Calculated properties

orthorhombic silicon diphosphide [Pbam], 2D sheet, 1L nanosheet by HSE06@PBE => computed electronic band gap 2.3 eV [measured: bulk SiP2 (Pbam): optical gap 1.89 eV (300 K, optical absorption)]
D019 Fe₃Sn by r²SCAN => current spin polarization 74 %, minimum directional plasma frequency 4.94 eV, highest Drude plasma frequency along any direction 5.51 eV, ρλ product 12.0 10⁻¹⁶ Ω m², ρλ along the best axis 10.0 10⁻¹⁶ Ω m², highest ρλ among the transport axes 13.3 10⁻¹⁶ Ω m²
rhombohedral AgFeSe₂ [R3m] by r²SCAN+rVV10 => magnetization M 0.0 μB per atom
MoSi2-type Ti₂Pd [I4/mmm] by LDA => D(E) averaged from about 0.2 eV below to about 0.2 eV above E_F 0.614 states/eV per atom, average Fermi velocity 4.150 10⁵ m/s
tetragonal SrCaTl₁₆ [P4/mmm] by r²SCAN => volume 30 Å³/atom
monoclinic Zn₂(SO₄)S [Cc] by r²SCAN => magnetization M 0.0 μB per atom
Ba5GaBi2 [I4/mcm] by r²SCAN => ρ_calc 5.66 g cm⁻³, energy relative to the most stable decomposition products 30 meV atom⁻¹, crystal binding energy relative to isolated atoms 3.06 eV/atom, electronic DOS g(E_F) 0.11 per eV per atom
wurtzite BP [P63mc], +3% uniaxial strain along [0001], other dimensions held by PBEsol => strain-induced change in total energy 14.09 meV atom⁻¹, stress along the uniaxial loading direction (positive for tension) 12.69 GPa
hexagonal KSnAs [P6₃mc] by PET-OMAD-S+D3(BJ) (machine-learned potential) => volume 29 Å³/atom [measured: volume 31.13 Å³/atom (diffraction)]
tetragonal ZrHfO₄ [P4̄m2], (001) plane strained biaxially by -1% by GW (G0W0 from PBEsol) => computed electronic band gap 6.0 eV
spinel manganous ferrite, double counting: following, kelvin: 600 by PBEsol+DMFT at 600 K, paramagnetic => band gap of the paramagnetic state from DMFT 4.7 eV, max. long-lived local moment m_z (DMFT, PM phase) 4.8 Bohr magnetons, max. local √⟨m_z²⟩ (DMFT) 4.79 Bohr magnetons [measured: MnFe2O4 (Fd-3m): band gap 1.5 eV (nanostructure, 6 nm, diffuse reflectance)]
trigonal Ru₂Pt [P3̄m1] by r²SCAN+rVV10 => D(E) averaged from about 0.2 eV below to about 0.2 eV above E_F 0.999 states/eV per atom, average Fermi velocity 5.401 10⁵ m/s